PBEsol gives orthorhombic FeB<sub>2</sub> (No. 59) a volume per atom of 8 Å³/atom. Experiment gives FeB2 (P6/mmm) a volume of 8.12 Å³/atom (diffraction). r2SCAN gives tetragonal InLa<sub>2</sub>O<sub>2</sub> (No. 139) a mean La Bader volume of 22.0 Å^3, a mean In Bader volume of 46.6 Å^3 and a mean O Bader volume of 14.2 Å^3. r2SCAN+rVV10 gives Fm-3m Ir(100) on I4/mmm ZrH2(101) an ideal work of separation (W<sub>sep</sub>) of 4.64 J/m^2, a closest atomic contact across the interface of 1.79 Å and a contact potential difference of 1.92 eV. r2SCAN+U gives rhombohedral PdNi<sub>3</sub>Ca<sub>3</sub>O<sub>8</sub> (No. 166) a specific heat at constant volume at 298 K of 0.559 J/(g K). r2SCAN predicts that tetragonal RhZnCuF<sub>6</sub> (No. 102) has a one-dimensional rms displacement of Cu atoms at 0 K of 0.047 Å, a one-dimensional rms displacement of Zn atoms at 0 K of 0.043 Å, a one-dimensional rms displacement of Rh atoms at 0 K of 0.034 Å and a one-dimensional rms displacement of F atoms at 0 K of 0.065 Å. r2SCAN+rVV10 gives monoclinic AgLaTe<sub>2</sub> (No. 10) a ΔE<sub>hull</sub> of 68 meV atom⁻¹, a cohesive energy of the solid of 4.26 eV atom⁻¹, a density ρ of 6.24 g/cm3 and a ΔH<sub>f</sub> (incl. SOC) of -1.157 eV atom⁻¹. AM05 gives ZrNbAl6 (C2/m) a calculated band-gap energy of 0.0 eV. r2SCAN predicts that Hf2Pd2GaBi (I-42d) has an electron effective mass in the ab plane of 0.42 m0 and an electron m* (∥ c) of 1.4 m0. r2SCAN predicts that Hf3Si2 (P4/mbm) has a worst-axis resistivity scaling figure of merit ρ<sub>0</sub> × λ of 17.5 ×10⁻¹⁶ Ω m². r2SCAN+rVV10 gives monoclinic La<sub>4</sub>AsTe<sub>2</sub>S (No. 10) a real part of the dielectric constant at a wavelength of 633 nm of 2.8 and an absorptive part ε<sub>2</sub> of the complex permittivity for 633 nm light of 2.1. r2SCAN+U gives monoclinic PdMnAsO<sub>6</sub> (No. 15) a conduction-band density-of-states effective mass of 1.9 m0, a N<sub>c</sub> at 300 K of 6.3e+19 per cm³, a ΔE to next CB (same spin) of 0.38 eV, a spin splitting between the conduction band edges of 1.27 eV, an effective hole mass of 2.2 m0 and a hole DOS effective mass of 2.3 m0. PBEsol, harmonic, on the crystal relaxed again in that predicts that rocksalt SnTe (No. 225) (remark: without LO-TO splitting) has a highest optical phonon frequency at Γ of 34 1/cm. Experimentally, it has a zone-centre TO phonon of 3.2 meV (rock salt, 4 K). r2SCAN predicts that a (112)-oriented tetragonal Pt<sub>3</sub>PrB surface (No. 99) has a surface energy of 1.4 J/m^2. an optimally tuned hybrid with spin-orbit coupling gives ScAlTe3 (Cmc21) a calculated band-gap energy of 1.4 eV. r2SCAN predicts that orthorhombic Al<sub>16</sub>Pt<sub>9</sub>Ca<sub>2</sub> (No. 71) has a DOS at E<sub>F</sub> with SOC of 0.29 per eV per atom and an atomisation energy per atom including spin-orbit effects of 5.00 eV atom⁻¹. HSE06 gives B2 InRh (-3% equibiaxial strain in (001), other strain components zero) an average DOS within approximately ±0.2 eV of the Fermi level of 0.305 states/eV per atom, an average Fermi velocity of 6.808 10⁵ m/s, an E(ε) − E(0) of 34.02 meV atom⁻¹ and an average in-plane stress (tensile positive) of -11.95 GPa. r2SCAN+U predicts that tetragonal WPbLiF<sub>8</sub> (No. 82) has a μ<sub>0M</sub> of 0.078 T. r2SCAN+rVV10 predicts that monoclinic RuAu<sub>2</sub>Te<sub>3</sub> (No. 15) has a volume per atom of 23 Å³/atom. r2SCAN+U predicts that Co2Pt2O7 (Fd-3m) has a one-dimensional rms displacement of Co atoms at 298 K of 0.075 Å, a one-dimensional rms displacement of Pt atoms at 298 K of 0.049 Å and a one-dimensional rms displacement of O atoms at 298 K of 0.078 Å. r2SCAN predicts that BaRh2Ge4S6 (Pbca) (at 600 K) has a cutoff frequency for 50% of the phonon heat transport of 44 1/cm and a cutoff frequency for 90% of the phonon heat transport of 101 1/cm. HSE06 gives tetragonal PdCu<sub>4</sub>Nd<sub>2</sub>O<sub>8</sub> (No. 123) (remark: 4f levels left out) a calculated band-gap energy of 0.4 eV. PBEsol predicts that RbCaRhF6 (F-43m) (remark: doubtful) has a reciprocal of the direction-averaged inverse hole effective mass of 4.708 m0. r2SCAN+rVV10 gives monoclinic C<sub>26</sub>H<sub>39</sub>Cl<sub>2</sub>N<sub>2</sub>O<sub>4</sub>Sc (No. 5) an incompressibility of 12 GPa. r2SCAN gives Ga in the Ru matrix (T = 800 K) a free energy change per solute atom on segregation from the bulk to grain boundaries of -0.562 eV, a most negative segregation energy of -0.728 eV and a volume misfit of the solute atom of 0.881 Å^3.